Calculated properties

| Crystal | Symmetry | System | Method | Remark | Result | measured |
|---|---|---|---|---|---|---|
| Hf3ZrNi4Sn4 | P-43m | - | DFT (PBEsol) | - | longitudinal acoustic velocity (polycrystalline average) 4.989 km s⁻¹; shear sound speed (polycrystalline) 2.875 km s⁻¹; ΘD (elastic) 360.1 K | - |
| MnB2O4 | I-4 | - | DFT (r2SCAN) | - | volume 9 Å³ per atom | - |
| SnSi4C5 | P3m1 | Ga substituting for Si (site 3 of 4), 25% Ga | mBJ | - | calculated largest energy gap near the Fermi level 1.644 eV; calculated occupied-unoccupied gap 0.000 eV | - |
| HgGaF4 | P-1 | - | DFT (r2SCAN) | - | E_f -2.4 eV/atom | - |
| monoclinic CuVO3 | C2/m | nonmagnetic calculation | DFT (r2SCAN) | - | E_f -1.9 eV/atom | - |
| Ga3AsTe2Br2 | P3m1 | - | r²SCAN+rVV10 | - | minimum energy separation to the next conduction band for states near the CBM 0.27 eV; smallest energy separation to the next band among states near the valence band maximum 0.00 eV; mean in-plane effective mass of electrons me* 0.12 m_0 | - |
| CoGeO3 | Cmmm | - | r²SCAN+U | - | E_f -1.6 eV/atom | - |
| tetragonal BaMgIn3 | I-4m2 | - | r²SCAN+rVV10 | - | magnetization M 0.0 Bohr magnetons per atom | - |
| orthorhombic CsVB2O6 | Pmn21 | - | DFT (r2SCAN) | - | self-trapping energy EST for electrons 0.83 eV; depth of the electron polaron state below the conduction band minimum 1.68 eV | - |
| tetragonal NaW2O6 | P4/mmm | - | DFT (r2SCAN) | - | magnetization M 0.0 Bohr magnetons per atom | - |
| Ni | Fm-3m | (111) surface, 10.2 Å film | DFT (r2SCAN) | - | DOS near EF (about ±0.2 eV) 1.030 states/eV per atom; spin polarization ratio near the Fermi energy -71.75 %; maximum local spin moment 0.792 μB | - |
| tetragonal CaMg2SbN | P4/mmm | - | DFT (r2SCAN) | without LO-TO splitting | highest Γ-point phonon frequency 406 1/cm | - |
| tetragonal Rh2GaTe | P4/nmm | - | DFT (PBE) | - | calculated band gap 0.0 eV | - |
| monoclinic VO2F | Cc | - | DFT (r2SCAN) | - | mass density 3.47 g/cm³; E_coh 5.45 eV/atom | - |
| cubic CuAg2Sn | Fm-3m | - | DFT (PBEsol) | - | lowest q = 0 optical phonon frequency ν_opt (minus sign if imaginary) 96.85 1/cm | - |
| rhombohedral YMg | R-3m | - | DFT (PBEsol) | - | calculated band gap 0.0 eV | - |
| hexagonal Ni3Zn2O8 | P63mc | F replacing O (next to 3 Ni), 1 of 16 replaced | DFT (PBE) | doubtful: the moment doesn't fit the electron count, so bands are partly filled on this k-mesh | cell spin magnetic moment 2.124 μB; maximum local spin moment 0.444 μB | - |
| monoclinic LiCuMnSe2 | P2/m | - | DFT (r2SCAN) | - | mass density 5.02 g/cm³; energy relative to competing phases 11 meV atom⁻¹; E_coh 3.59 eV/atom | - |
| Mg2Rh4TlGe | P4/mmm | - | DFT (r2SCAN) | - | intrinsic resistivity at 300 K 6 uOhm cm | - |
| α-SnSe | Pnma | - | r²SCAN+rVV10 | - | electron density-of-states effective mass 0.24 m_0; m*e along the lightest axis 0.12 m_0; m*e along the heaviest axis 0.19 m_0; interband spacing to the next-higher band at the electron band edge 0.00 eV; m*_DOS,h 0.41 m_0; hole effective mass in the lightest direction 0.09 m_0 | hole mass 0.2 m_e (orthorhombic Pnma (layered, black-phosphorus-like), Shubnikov-de Haas oscillations) |
| MgZnO2 | P4/mmm | - | AM05+U | - | hole effective mass (harmonic mean over directions) 0.798 m_0 | - |
| hexagonal RbPt3Hg5 | P6/mmm | - | DFT (r2SCAN) | - | volume 23 Å³ per atom | - |
| hexagonal Ba3HgGa2Al3 | P-62m | - | DFT (r2SCAN) | - | magnetization M 0.0 Bohr magnetons per atom | - |
| BiAlTeO6 | P-31c | temperature: 300, carriers: holes, doping: 19 | AMSET in r²SCAN with spin-orbit coupling | - | hole mobility at 300 K (AMSET) 25 cm2/V·s; S (AMSET, p = 10¹⁹ cm⁻³, T = 300 K) 245 uV/K | - |